Within HSE06+SOC, free holes in Mg₃AsN (P4/mbm) is found to have a Seebeck coefficient at 300 K (doping 1e+18 per cm³) of 429 μV/K, a Seebeck coefficient at 300 K (doping 1e+19 per cm³) of 245 μV/K, a Seebeck coefficient at 300 K (doping 1e+20 per cm³) of 102 μV/K and a Seebeck coefficient at 300 K (doping 1e+21 per cm³) of 40 μV/K. Experiment gives CH6N3O4Re (P-1) a volume of 10.30 Å³/atom (100 K, diffraction). CH6N3O4Re (P-1) was studied in r2SCAN+D3(BJ), where its volume equals 9.9 Å³ per atom. Within r²SCAN, wurtzite BeS (P63mc) (at 300 K) is found to have a cubic forces at classical thermal displacements percent of harmonic of 15, a four phonon percent of heat carrying phonons scattering of 4 and a tunnelling percent of conductivity of 0.00. Within r2SCAN+rVV10, amorphous Ag18Ge17Sb17Se48 (remark: a learned potential made the glass) is found to have a density of 5.652 g/cm³, a Young's modulus of 26.845 GPa, a mean coordination of 3.513, a mean bond length of 2.623 Å and a formation energy of -0.128 eV/atom. RbHf₉N₁₀ (P6̄m2) was studied in r²SCAN, where its calculated band gap equals 0.00 eV. Gd₂WO₆ (P2₁2₁2₁) was studied in r2SCAN+rVV10, where its density equals 8.24 g/cm³, its energy above competing phases equals 15 meV/atom and its cohesive energy equals 7.07 eV/atom. Experimentally, K2S2O8 (P-1) has a formation enthalpy of -1918 kJ/mol (triclinic, 298 K). Within r²SCAN, K₂S₂O₈ (P1̄) is found to have a formation energy of -1.58 eV per atom. Within r2SCAN+U, Sr₂CuPdO₅ (Cmc2₁) is found to have an electrons per atom (filled shells, Cu 3d) of 9.2, a band centre from the valence band top (filled shells, Cu 3d) of -3.68 eV, an electrons per atom (filled shells, Pd 4d) of 8.0, a band centre from the valence band top (filled shells, Pd 4d) of -4.04 eV, an electrons per atom (filled shells, O 2p) of 5.1 and a band centre from the valence band top (filled shells, O 2p) of -2.66 eV. Within r2SCAN with hybrid band edges, a film of a-Nb₂Ti₂O₉ on InGaAs₂ (remark: a learned potential made the glass; this method failed its lab check) is found to have an electron barrier of 1.49 eV and a hole barrier of 3.151 eV. Within EAM (force field), Ta₅Fe (P4/mmm) ((100)-plane biaxial strain: -2.4%) is found to have an energy relative to the unstrained cell of 10.11 meV/atom and a mean in-plane stress, positive in tension of -3.994 GPa. Within r²SCAN, Ba3ScN3 (Pnma) is found to have a calculated least direct gap of 1.52 eV. PtP₂O₆F₂ (P3̄) (at a temperature of 600 K) was studied in r2SCAN+rVV10, where its frequency below which heat is carried in 100 nm grains (50%) equals 63 cm-1 and its frequency below which heat is carried in 100 nm grains (90%) equals 209 cm-1. Within r²SCAN, CoRh₆Ga₅ (Immm) is found to have a site moments (Co) of 2.13 μB. A statistically disordered mixed crystal of CaSrO (75.4% Ca) (Fm3̄m) was studied in r²SCAN, where its mean nearest neighbour distances (Ca–O) equals 2.43 Å and its mean nearest neighbour distances (Sr–O) equals 2.51 Å. magnetite (Fe₃O₄) (-3% axial strain in the [001] direction) was studied in r2SCAN+rVV10, where its calculated band gap equals 0.00 eV. Within r2SCAN+rVV10, RbK₅As₂ (P3m1) is found to have a shear modulus of 7.6 GPa, a Young's modulus of 19.6 GPa, a Poisson ratio of 0.28, a density of 2.40 g/cm³, a hydrostatic bulk modulus of 15.2 GPa and a universal anisotropy index of 0.70. C₄H₁₆I₄N₂O₂Sn (P2₁/c) was studied in r2SCAN+rVV10, where its mean Bader charge (N) equals -1.12 e, its mean Bader charge (H) equals 0.28 e, its mean Bader charge (Sn) equals 0.97 e, its mean Bader charge (C) equals 0.39 e, its mean Bader charge (O) equals -1.17 e and its mean Bader charge (I) equals -0.61 e. Rh4NiPt5 (P3m1) was studied in r²SCAN, where its density of states within about 0.2 eV of the Fermi level equals 1.149 states/eV per atom, its spin polarisation near the Fermi level equals -13.41 % and its largest spin moment on one atom equals 1.353 μB. Within r²SCAN, La3NiZn2 (Pnma) is found to have a volume of 25.3 Å³ per atom. Substitutional O on the As site in BeSnAsP (I2₁2₁2₁) was studied in r2SCAN with HSE06 band edges, where its zero phonon line (electron capture at charge 0) equals 1.15 eV, its relaxation energy (electron capture at charge 0) equals 0.39 eV, its mean phonon energy (electron capture at charge 0) equals 28 meV, its lower bound on the Huang Rhys factor (electron capture at charge 0) equals 13.8, its classical barrier to nonradiative capture (electron capture at charge 0) equals 0.37 eV and its emission peak if radiative (electron capture at charge 0) equals 0.76 eV. Within r²SCAN, Sr8CoMn2N8 (C2/m) is found to have an elastic constant (C11) of 103 GPa, an elastic constant (C12) of 38.4 GPa, an elastic constant (C13) of 41.5 GPa, an elastic constant (C22) of 147 GPa, an elastic constant (C23) of 43.5 GPa and an elastic constant (C33) of 120 GPa. Within r2SCAN+SOC, electron transport in NaGeTaO₅ (C2/c) is found to have a highest power factor over relaxation time (with a coefficient of at least 100 microvolt per K, 300 K) of 3.7 ×10¹⁰ W/(m K² s) and a highest power factor over relaxation time (with a coefficient of at least 100 microvolt per K, 600 K) of 14 ×10¹⁰ W/(m K² s). Within r²SCAN, the (0001) surface of Ti2TaMo2 (R-3m) (4.6 Å film) is found to have a work function of 3.66 eV. Within r2SCAN+rVV10, HfTaTeSSe2 (Pm) (+2.4% biaxial strain in the (001) plane) is found to have a longest distance from Ta to its first shell of neighbours of 2.809 Å and a strain normal to the (001) plane of -1.289 %.